Simulation summary

Compound  Space group  System  Theory  Remark  Volume [Å³/atom]  lab value
C15H15ClF3NO3S  P-1  -  r²SCAN+rVV10  -  10.4  -
Bi3LaO6  I4/mmm  -  r²SCAN+rVV10  -  17.4  -
rhombohedral barium titanate  R3m  -  vdW-DF-C09  -  12.7  volume 12.83 Å³/atom (diffraction)
CuNa2Rb3P2  P6_3/mmc  -  r²SCAN+rVV10  -  29.3  -
AlInP2  Pmmn  -  hybrid DFT (HSE06)  -  18.3  -
Ag2RhSr3  Pnma  -  DFT (r2SCAN)  -  30.2  -
Co2TlCsCl6  C2/c  -  r²SCAN+U+rVV10  -  29.0  -
Sn3Fe6Si2Ge  Immm  -  DFT (PBEsol)  -  12.8  -
Pu2BiRb3Se6  C2/m  -  r²SCAN+rVV10  -  31.8  -
In2Zn2CdO6  R3m  -1.5% biaxial strain in the (11-20) plane  SevenNet-0 (machine-learned potential)  -  13.8  -
zirconium  R-3m  -  DFT (r2SCAN)  -  23.6  Zr (Im-3m): volume 23.72 Å³/atom (diffraction)
HgBrI  Cmc21  -  vdW-DF-C09  doubtful: it relaxed to a cell whose proportions differ from the given one's by over 8%  31.5  -
Ge3SiO8  Pmmm  -  DFT (r2SCAN)  -  8.9  -
Mo4WV3  P4/mmm  -  DFT (r2SCAN)  -  14.7  -
tantalum diantimonide  C2/m  -  DFT (r2SCAN)  -  22.7  -
GaZn3Ag4Ca2  P-4m2  -  DFT (r2SCAN)  -  20.2  -
AgCuZnGeTe4  I-4  -  r²SCAN+rVV10  -  28.4  -
RuNa3O4  C2/m  -  DFT (r2SCAN)  -  11.7  -
Zn2Au  I4/mmm  -  DFT (r2SCAN)  -  15.3  -
PdCs2Te2  Immm  -  SG4  -  37.2  -
Hf2Ni2AlAs  I-42d  -1% uniaxial strain along [001]  DFT (PBEsol)  -  16.4  -
YMg2  Fd-3m  -  MACE-MPA-0 (machine-learned potential)  -  26.3  YMg2 (P63/mmc): volume 25.47 Å³/atom (diffraction)
ZnYCsSe3  Cmcm  -  PET-OMAD-S (machine-learned potential)  -  29.1  volume 29.82 Å³/atom (153 K, diffraction)
K2NiF4-type Rb2MgF4  I4/mmm  +1% uniaxial strain along [100]  hybrid DFT (HSE06)  -  16.6  -